Calculated properties

V5Pb (Cmmm) by HSE => elastic Debye temperature 406.4 K
La3ONS2 (C2/m), La vacancy, site 4i at 0.2 0 0.67 by DD-RSH-CAM => transition level above valence band (+3/+2) 0.81 eV, transition level below conduction band (+3/+2) 2.60 eV, transition level above valence band (+2/+1) 1.26 eV, transition level below conduction band (+2/+1) 2.15 eV, transition level above valence band (+1/0) 1.46 eV, transition level below conduction band (+1/0) 1.96 eV
CoZnSnO4 (Imma, no. 74), neutral Vac(Co) center, 28-atom supercell, referenced to the pure elements by r2SCAN+rVV10 => defect formation energy 2.7 eV
ordered In0.6Al0.4N (I-4m2, no. 119) by HSE => calculated band gap 1.6 eV [experiment: In0.6Al0.4N (alloy, P63mc): optical gap = 2.3 eV (film, 298 K, apparent gap, high residual carrier concentration, optical transmittance)]
P6_3/mmc Er(0001) deposited on P-4m2 CdZnTe2(112) [zincblende (110)], fit 3 by r2SCAN+rVV10 (remark: this method failed a lab check: work of separation) => work of separation 1.92 J/m²
NaCr(SO4)2 (C2/m, no. 12) by r2SCAN+U => energy of formation -1.9 eV per atom
KYbBr3 (Pm-3m), -0.75% biaxial strain in the (111) plane by r2SCAN+SOC (remark: 4f levels left out) => calculated band gap 4.5 eV
Mg2AsN3 (Cmc2_1, no. 36), Na(i) center by r2SCAN, against HSE06's band edges => defect's donor level, below the conduction-band bottom 0.70 eV, defect's acceptor level, above the valence-band top 3.45 eV, defect's deepest level, from the nearer band edge 0.70 eV
RbRaYWO6 (F-43m, no. 216), (110) face by r²SCAN => surface energy 1.2 J/m²
CsLiTe (Pnma, no. 62) by HSE => calculated band gap 3.1 eV
NaCu2CoF6 (P1, no. 1) by r2SCAN+U => calculated whole band gap of the insulating spin 2.39 eV
NiPdCu4 (P4/mmm, no. 123) by r²SCAN => absorption of a small sphere in water (400 to 700 nm) 19 μm²/μm³, absorption of a small sphere in water (700 to 1350 nm) 4.3 μm²/μm³
AcMoN3 (C2/c, no. 15) by r²SCAN => calculated least direct gap 2.42 eV, calculated band gap with spin-orbit coupling 2.35 eV
Zr4Nb2C3Bi3 (C2/c, no. 15) by r²SCAN => field gradient Vzz (Nb) 5.08 ×10²¹ V/m², field gradient's asymmetry (Nb) 0.12, quadrupole coupling size (Nb) 39.3 MHz, highest NQR line (Nb) 6.54 MHz
Fm-3m BaS(100) on I4/mmm Rb2CaH4(001) by r2SCAN+rVV10 => work of separation 0.584 J/m², shortest distance across 2.93 Å, interface dipole 0.746 eV
I4/mmm TiGa3(112) deposited on Im-3m Nb(110), fit 3 by r2SCAN+rVV10 => work of separation 3.70 J/m², shortest distance across 2.58 Å, contact potential -0.632 eV
carbon dioxide (R-3m, no. 166), pressurized to 1 GPa by HSE06+D3 => calculated smallest direct gap 9.331 eV, median energy of the optical transitions 11.68 eV
hydrophilite (calcium chloride) by r²SCAN => lattice constant a 6.245 Å, lattice constant b 6.488 Å, lattice constant c 4.150 Å [experiment: a = 6.261, b = 6.429, c = 4.167 Å (298 K, X-ray powder diffraction, on the paper's own axes)]
LaRu4P12 (Im-3, no. 204) by r2SCAN+rVV10 => isotropic shear modulus 112 GPa, isotropic Young's modulus 277 GPa, isotropic Poisson's ratio 0.240, elastic constant C11 322 GPa, elastic constant C12 105 GPa, elastic constant C13 105 GPa
Y2CoGa8 (P4/mmm, no. 123) by r²SCAN => permittivity at 633 nm (ε1) -5.4, permittivity at 633 nm (ε2) 33
Ag6BiCl12 (R-3, no. 148) by r2SCAN+rVV10 => states at Fermi level with spin-orbit coupling 0.61 per eV per atom
ordered Rb0.2Na0.8Br (C2/m, no. 12) by r2SCAN+rVV10 => energy above hull 29 meV/atom, cohesive energy 3.09 eV/atom, density 3.37 g/cm³
MgBeMn2Te4 (R3m, no. 160) by GGA-PBEsol (remark: not the ground state; without LO-TO splitting) => top optical phonon 454 cm⁻¹
Ag2MgSnTe4 (I-42m, no. 121) by r2SCAN+rVV10 => band centre from the valence band top (filled shells, Te 5s) -11.27 eV, electrons per atom (filled shells, Te 5p) 4.7, band centre from the valence band top (filled shells, Te 5p) -2.60 eV